Calculated properties

Within GGA-PBEsol, the neutral point defect V_C in C1 Nb2 P1 [No. 194] (relative to the pure elements, supercell of 32 atoms) is found to have a defect formation energy of 1.33 eV.

A self-trapped electron polaron in α-lead(II) oxide was studied in r2SCAN+rVV10 (remark: no self-trapped carrier was found), where its E_trap equals 0.00 eV.

Within derived from diffusion Monte Carlo on cohesion (with LDA's fixed nodes) and from the RPA on formation and cohesion (on r2SCAN's orbitals), B2 C5 Li1 N1 [No. 38] is found to have a cohesive-energy deficit in the random-phase approximation (RPA) of 0.38 eV per atom.

A neutral Se vacancy in 3R-MoSeS [R3m] (Se-rich) was studied in r2SCAN+rVV10, where its ΔEf without atomic relaxation equals 3.02 eV and its net magnetic moment change Δμ equals 0.0 μ_B.

In the lab, KBr (Fm-3m) shows an optical gap of 6.7 eV (lowest absorption peak). Within HSE06 hybrid DFT, NaCl-type potassium bromide is found to have a calculated direct band gap of 5.68 eV.

K2Sb4O11 [C2/m] was studied in r2SCAN meta-GGA, where its K RMS displacement per axis at 0 K equals 0.083 Å, its Sb RMS displacement per axis at 0 K equals 0.030 Å and its O RMS displacement per axis at 0 K equals 0.057 Å.

Within HSE06+BSE, Fe1 H6 Pb2 [No. 225] is found to have a median optical excitation energy of 4.656 eV.

In the lab, Li2O (Fm-3m) shows an electronic permittivity of 2.68 (infrared reflectivity) and a refractive index of 1.644 (antifluorite (C1), at 589 nm). antifluorite lithium oxide was studied in r2SCAN meta-GGA, where its high-frequency dielectric constant equals 2.74, its vibrational part of the static dielectric constant equals 4.25, its refractive index equals 1.65, its optical anisotropy Δn equals 0.000, its sub-gap reflectivity R equals 0.061 and its αel equals 2.09 Å³ per formula unit.